r2SCAN+rVV10 gives Hf2CI2 in P21/m a volume of 24.4 Å³ per atom.
HSE06 gives strontium iron aluminum oxide (Sr2FeAl3O8) in P21 a calculated band gap of 4.79 eV.
r2SCAN with HSE06 band edges predicts that Cr3Si on Si(001), with segregated Pt (remark: this method failed its lab check) has an electron barrier of 0.65 eV and a hole barrier of 0.47 eV.
r2SCAN+U+rVV10 gives magnesium vanadium chloride (Mg2VCl6) in C2/m a share of the heat-carrying phonons' scattering that is by four-phonon collisions at 300 K by the Boltzmann equation in r2SCAN+U of 9.0 % and a free path beyond which half of the heat is carried at 300 K by the Boltzmann equation in r2SCAN+U of 19.5 nm.
r2SCAN and r2SCAN+rVV10 predicts that DySBr in Pmmn has an electronic permittivity of 4.39, an ionic permittivity of 5.65, a refractive index of 2.09, a birefringence of 0.254, a reflectance below the gap of 0.125 and an electronic polarisability of 11.0 Å³ per formula unit.
SevenNet-0 (machine-learned potential) gives the Zr-Sn compound Zr2Sn in Cmmm a volume of 22.6 Å³ per atom.
r2SCAN+rVV10 gives La3Te4 in I-43d a calculated band gap with spin-orbit coupling of 0.00 eV.
r2SCAN+rVV10 shifted to the HSE06 gap predicts that Ba2Cu2NpSe5 in C2/m has a calculated onset above band gap of 0.17 eV, an onset of direct absorption at 10 per μm of 1.86 eV, a direct absorption at 589 nm of 12 per μm and an efficiency of an ideal solar cell 0.5 μm thick by direct absorption of 28.4 %.
PET-OMat-S (machine-learned potential) gives GaAlB2N4 in Pm (+3% biaxial strain in the (010) plane) an energy relative to the unstrained cell of 28.21 meV/atom and a mean in-plane stress, positive in tension of 17.24 GPa.
r2SCAN predicts that the Ru-Ga-Sn compound Ru2GaSn in P4/mmm has a unscreened plasma energy of free electrons of 6.25 eV, a lowest plasmon of 19.85 eV, a sunlight absorbed by an opaque piece of 45 %, a daylight through a 10 nm film of 26 %, a width of hyperbolic range of 0.00 eV and a mean interband ε2 from 800 to 2500 nm of 5.8.
r2SCAN+rVV10 predicts that trigonal Se in P3121 (remark: without LO-TO splitting) has a highest zone-center phonon frequency of 231 cm⁻¹. As measured, it has a highest zone-centre phonon of 236 cm⁻¹ (chain-structured selenium, powder, Raman spectroscopy).
r2SCAN gives calcium titanium oxide (CaTi4O9) in P4/n (absolute temperature 300 K) a frequency below which heat is carried (50%) of 71 cm-1 and a frequency below which heat is carried (90%) of 334 cm-1.
WC gives NiCN2 in R-3m a net magnetic moment of 0.00 μB per atom.
r2SCAN+rVV10 gives tin selenide (SnSe) in I4mm a states at Fermi level with spin-orbit coupling of 0.00 per eV per atom.
HSE06 gives copper manganese aluminum selenide (CuMn4AlSe8) in F-43m a calculated gap of one spin of 1.56 eV.
vdW-DF gives AgGaCl4 in I-4 (remark: doubtful: it relaxed to a cell whose proportions differ from the given one's by over 8%) a hole mass (harmonic mean over directions) of 2.540 m_e.